tetragonal Tl$_2$SeCl$_2$F$_4$ in I4/mmm by r2SCAN -> E$_{hull}$ 67 meV per atom, cohesive energy per atom 2.91 eV per atom, density ρ 5.63 g/cm^3, E$_{form}$ (SOC) -1.440 eV per atom
orthorhombic C$_4$H$_2$ClN$_3$O$_2$ in Pna2$_1$ by r2SCAN+rVV10 -> hole eff. mass (c direction) 3.7 m_e, m*$_h$,a 13 m_e
rhombohedral PaLiF$_6$ in R-3 by r2SCAN -> E$_{hull}$ 0.0 meV per atom, cohesive energy per atom 5.49 eV per atom, density ρ 5.17 g/cm^3, E$_{form}$ (SOC) -3.855 eV per atom
orthorhombic Ga$_3$In$_3$NPSb$_4$ in Pmm2 by PBEsol -> near-Fermi-level density of states (DOS, window half-width ≈ 0.4 eV) 0.141 states/eV per atom, maximum zone-centre vibrational frequency of the computational cell 502.0 cm-1
monoclinic ordered WS$_{1.25}$Se$_{0.75}$ in Pm by rVV10 -> wavenumber of the lowest-lying optical phonon at the Brillouin zone centre (negative if imaginary) 22.79 cm-1
rhombohedral InSc$_2$S in R-3m by r2SCAN -> ⟨q$_{Bader}$⟩(Sc) 1.50 e, ⟨q$_{Bader}$⟩(In) -1.31 e, ⟨q$_{Bader}$⟩(S) -1.69 e
hexagonal In$_3$AuPt$_2$Sc$_3$ in P-62m by r2SCAN -> total DOS at the Fermi energy calculated with SOC 0.33 per eV per atom
monoclinic DyK$_3$As$_2$S$_8$ in C2/c by r2SCAN+rVV10 (remark: 4f moments left out) -> magnetic moment 0.0 μ_B/atom
tetragonal Al$_2$Sr in P4/nmm by LDA -> V/N 25 Å³ per atom
cubic ZnYF$_6$ in Fm-3m by r2SCAN -> ħω_p (intraband, unscreened) 1.90 eV, lowest-energy plasmon 1.55 eV, transparency bandwidth above the plasmon resonance 0.98 eV, α$_s$ (opaque sample) 69 %, T$_{lum}$ (film thickness 10 nm) 98 %, mean interband ε″ (800–2500 nm) 0.65
monoclinic Cr$_2$InFeO$_8$ in C2/m by r2SCAN+U -> ΔE$_f$ -1.7 eV per atom
Mg2ZnSeS2 in Cmc21, F on Se's site by r2SCAN with HSE06 band edges -> zero-phonon line (ZPL) for hole capture at q = 0 2.71 eV, relaxation energy for hole capture in charge state 0 1.23 eV, ⟨ħω⟩ (h⁺ capture, initial q = 0) 26 meV, lower-bound Huang-Rhys factor for capture of a hole by the defect with charge 0 48.3, classical hole capture barrier from the configuration coordinate diagram (initial charge 0) 0.44 eV, photoluminescence peak energy for radiative recombination of a valence-band hole with the defect in charge state 0 1.48 eV
monoclinic CaTl$_2$F$_8$ in C2/m by r2SCAN -> d$_{NN}$(Tl–F) 2.08 Å, d$_{NN}$(Ca–F) 2.18 Å
orthorhombic SnMgSr in Pnma, Sn 3d core level, reference: white tin, in space group 141 by r2SCAN -> binding energy with respect to E$_F$ 484.61 eV, shift in binding energy -0.29 eV, initial-state shift -0.68 eV, final-state contribution to the CLS 0.39 eV
rhombohedral ZnHg$_2$BeTe$_4$ in R3m, -1.2% biaxial strain parallel to (10-10) by r2SCAN -> wavenumber of the lowest-lying optical phonon at the Brillouin zone centre (negative if imaginary) 15.08 cm-1
M-TaYO$_4$ in C2/c, under 4.5 GPa by HSE06+BSE -> electron–hole binding energy of the lowest direct excitonic state 0.810 eV, lowest dipole-allowed exciton energy 5.290 eV, n at 589 nm including e–h interaction 2.168
monoclinic KHBr in C2/m by r2SCAN+rVV10 shifted to the HSE06 gap -> absorption threshold for vertical transitions at α = 1 μm⁻¹ 6.21 eV, computed offset of the absorption onset above the band gap 0.01 eV, absorption threshold for vertical transitions at α = 10 μm⁻¹ 6.45 eV, α$_{direct}$ at λ = 589 nm 0.00 per μm, ideal PCE at 0.5 μm absorber thickness (direct transitions only) 0.0 %
BiPO4 in P31m by r2SCAN -> V/N 14 Å³ per atom; vs experimental value: BiPO4 (P21/m): volume 13.44 Å³/atom (diffraction)
monoclinic RuTlOCl$_4$ in C2/m by HSE06 -> max. abs. magnetic moment per Ru atom (within atomic spheres) 0.91 μ_B
orthorhombic CoGdCsO$_3$ in Cmcm by r2SCAN+U shifted to the HSE06 gap -> computed offset of the absorption onset above the band gap 0.00 eV, absorption threshold for vertical transitions at α = 10 μm⁻¹ 5.04 eV, α$_{direct}$ at λ = 589 nm 0.00 per μm, ideal PCE at 0.5 μm absorber thickness (direct transitions only) 8.4 %
TaNi7P2 in I4/mmm by r2SCAN -> intensity reflection coefficient at 450 nm 51 %, intensity reflection coefficient at 550 nm 56 %, intensity reflection coefficient at 633 nm 61 %, intensity reflection coefficient at 650 nm 61 %
trigonal GaRbAsH in P3m1 by GW (G0W0@HSE06) -> computed smallest valence-to-conduction band gap at the same k-point 2.246 eV
cubic Al$_4$Co$_8$NbTi$_3$ in Pm-3m, double counting: fixed, bands: r2scan, kelvin: 600 by r2SCAN+DMFT at 600 K with a fixed double counting, paramagnetic -> paramagnetic DMFT band gap 0.0 eV, max. long-lived local moment m$_z$ (DMFT, PM phase) 0.36 μ_B, largest equal-time local moment along one axis in DMFT 1.69 μ_B
rhombohedral Ga$_5$B$_2$P$_4$Sb$_3$ in R3m by LDA (remark: doubtful: it includes the strain energy of another functional's geometry) -> ΔE$_f$ -0.1 eV per atom
monoclinic ordered ZrSe$_{0.5}$S$_{1.5}$ in C2/m, Ni substituting for Zr, crystallographic site 4i, (x, y, z) = (0.25, 0, 0.12) by r2SCAN+rVV10 with HSE06 band edges (remark: further charges may be stable) -> transition level ε(0/−) measured from the VBM 0.64 eV, transition level ε(0/−) measured down from the CBM 0.70 eV, transition level ε(−/2−) measured from the VBM 0.96 eV, transition level ε(−/2−) measured down from the CBM 0.38 eV
triclinic Zn$_6$Se$_2$Te$_3$S in P1 by r2SCAN -> V/N 25 Å³ per atom
orthorhombic HoAsSe in Pnma, at 600 kelvin by r2SCAN (remark: metallic, and in good metals electrons carry most of the heat; the lattice part leaves out scattering by electrons, so may be too high) -> lattice thermal conductivity κ$_L$ in the a direction 1.3 W/(m K), lattice contribution to the b-axis thermal conductivity 3.7 W/(m K), κ$_L$ along c 3.2 W/(m K)
orthorhombic Zn$_2$NiMgSr in Imm2 by r2SCAN -> interband ε$_2$ at 0.5 eV 114, interband ε$_2$ at 0.75 eV 59, interband ε$_2$ at 1 eV 33, interband ε$_2$ at 1.25 eV 23, interband ε$_2$ at 1.5 eV 16, interband ε$_2$ at 2 eV 14
tetragonal Mn$_2$P in I4/mcm, under +3.6% shear between [001] and [110] by optB86b-vdW -> near-Fermi-level density of states (DOS, window half-width ≈ 0.2 eV) 1.217 states/eV per atom, strain-induced change in total energy 4.098 meV per atom, shear stress 3.325 GPa
PtS2 on TiNBr by r2SCAN+rVV10 with HSE06 band edges -> ΔE$_c$ (top layer relative to the bottom layer) 1.06 eV
β-Si$_3$N$_4$, O$_\text{i}$ diffusion, q=0 by r2SCAN -> migration energy barrier along the [0 0 1] direction 1.11 eV, upper-bound estimate of the three-dimensional migration energy barrier 1.52 eV
orthorhombic CrCuSrSe$_3$ in Cmcm by r2SCAN -> copper site moment -0.03 μ_B, chromium site moment 3.09 μ_B